At the PBE level, MoTaW2 (space group P4mm, No. 99) shows a DOS within ~0.2 eV of EF of 0.421 states/eV per atom and an avg. Fermi velocity vF of 7.508 10⁵ m/s.
At the LDA level, B11 ZrAg (space group P4/nmm, No. 129) (at 12 gigapascals) shows a DOS within ~0.2 eV of EF of 0.522 states/eV per atom and an avg. Fermi velocity vF of 5.342 10⁵ m/s.
According to LDA (VWN), MoPd3 (space group I4/mmm) (on the lattice of NbPd3) has a DOS within ~0.2 eV of EF of 0.810 states/eV per atom and an avg. Fermi velocity vF of 3.574 10⁵ m/s.
At the AM05 level, ordered Ta0.8Nb0.2C (space group R-3m, No. 166) (-3% strain applied along the [0001] axis) shows a DOS within ~0.2 eV of EF of 0.342 states/eV per atom, a strain-induced change in total energy of 14.75 meV atom⁻¹ and an applied uniaxial stress (σ > 0 for tension) of -14.40 GPa.
At the PBEsol level, D022 niobium trialuminide (space group I4/mmm, No. 139) ((001)-plane biaxial strain: +2.25%) shows a DOS within ~0.2 eV of EF of 0.140 states/eV per atom, a strain-induced change in total energy of 15.62 meV atom⁻¹ and an average in-plane normal stress (+ tensile, − compressive) of 6.860 GPa.
At the PW91 level, Hf2ZrC2N (space group P-3m1) (on the lattice of Hf2TaC2N) shows a DOS within ~0.2 eV of EF of 0.162 states/eV per atom.
According to PBEsol, L12 scandium trialuminide (+2.4% biaxial (111) strain at constant perpendicular cell length) has a DOS within ~0.2 eV of EF of 0.355 states/eV per atom, an avg. Fermi velocity vF of 6.644 10⁵ m/s, an orientationally averaged unscreened plasma frequency of 5.644 eV, an ωp (basal plane) of 5.639 eV, a Drude plasma frequency for light polarized along c of 5.654 eV and a bulk resistivity × MFP, directional mean of 13.06 10⁻¹⁶ Ω m².
At the PBE+D3 level, NaAu2 (space group P6/mmm) shows a DOS within ~0.2 eV of EF of 0.239 states/eV per atom and an avg. Fermi velocity vF of 12.81 10⁵ m/s.
According to PBE, TiTaNb2N4 (space group P4mm, No. 99) has a DOS within ~0.2 eV of EF of 0.449 states/eV per atom.
At the LDA (VWN) level, Ru2Al3 (space group I4/mmm, No. 139) (remark: doubtful) shows a DOS within ~0.2 eV of EF of 0.275 states/eV per atom.
According to revPBE, AlCu (space group R-3m, No. 166) has a DOS within ~0.2 eV of EF of 0.322 states/eV per atom, an avg. Fermi velocity vF of 9.440 10⁵ m/s, an orientationally averaged unscreened plasma frequency of 8.278 eV, an ωp (basal plane) of 8.673 eV, a Drude plasma frequency for light polarized along c of 7.424 eV and a bulk resistivity × MFP, directional mean of 7.808 10⁻¹⁶ Ω m².
According to MS2, CsCl-type MgPd (space group Pm-3m, No. 221) has a DOS within ~0.2 eV of EF of 0.438 states/eV per atom.
According to LDA, antiperovskite Ni3CdC has a DOS within ~0.2 eV of EF of 0.806 states/eV per atom.
In the lab, Li (Im-3m) shows a shear modulus of 4.4 GPa (Voigt-Reuss-Hill average of measured elastic constants). In the lab, Li (bcc, Im-3m) shows a Young's modulus of 11.7 GPa. According to LDA, lithium (space group Fm-3m, No. 225) has a DOS within ~0.2 eV of EF of 0.496 states/eV per atom, an avg. Fermi velocity vF of 7.793 10⁵ m/s, a modulus of rigidity (Hill average) of 5.96 GPa, an aggregate Young's modulus Y (VRH) of 15.79 GPa, an elastic modulus C11 of 17.63 GPa and an elastic modulus C12 of 13.62 GPa.
At the vdW-DF-cx level, the (010) surface of NaY2ScS4 (space group C2/m, No. 12) (slab thickness = 5.8 Å) shows a DOS within ~0.2 eV of EF of 0.470 states/eV per atom.
At the PBEsol level, AuInSn (space group P4/nmm) shows a DOS within ~0.2 eV of EF of 0.389 states/eV per atom.
According to PBEsol, Ni3Sn2S2 (space group R-3m) (on the lattice of Rh3Sn2S2) has a DOS within ~0.2 eV of EF of 0.514 states/eV per atom.
According to r2SCAN, face-centered cubic platinum (at 2.5 gigapascals) has a DOS within ~0.2 eV of EF of 1.732 states/eV per atom and an avg. Fermi velocity vF of 4.325 10⁵ m/s.
In experiments on unstrained MgCNi3 (Pm-3m), the plasma energy is 2.11 eV (polycrystal, 300 K, Drude-Lorentz fit to infrared conductivity). At the r2SCAN level, antiperovskite MgCNi3 ((001)-plane biaxial strain: -3%) shows a DOS within ~0.2 eV of EF of 0.792 states/eV per atom, an orientationally averaged unscreened plasma frequency of 3.584 eV, an ωp (basal plane) of 3.584 eV, a Drude plasma frequency for light polarized along c of 3.585 eV, a bulk resistivity × MFP, directional mean of 10.44 10⁻¹⁶ Ω m² and a basal-plane ρλ of 10.65 10⁻¹⁶ Ω m².
At the PBEsol+SOC level, Au3Pb (space group Pm-3m, No. 221) (at the lattice parameters of Pd3Pb) shows a DOS within ~0.2 eV of EF of 0.337 states/eV per atom.
At the PBEsol level, CuY (space group Pm-3m) shows a DOS within ~0.2 eV of EF of 0.581 states/eV per atom, an avg. Fermi velocity vF of 5.833 10⁵ m/s, an orientationally averaged unscreened plasma frequency of 5.223 eV and a bulk resistivity × MFP, directional mean of 11.14 10⁻¹⁶ Ω m².
According to AM05, AgSn3 (space group I4/mmm) has a DOS within ~0.2 eV of EF of 0.459 states/eV per atom and an avg. Fermi velocity vF of 10.23 10⁵ m/s.
According to r2SCAN, perovskite Ti3AlC has a DOS within ~0.2 eV of EF of 0.560 states/eV per atom, an orientationally averaged unscreened plasma frequency of 3.155 eV and a bulk resistivity × MFP, directional mean of 16.32 10⁻¹⁶ Ω m².
At the LDA level, ScMg4 (space group I4/m, No. 87) shows a DOS within ~0.2 eV of EF of 0.768 states/eV per atom.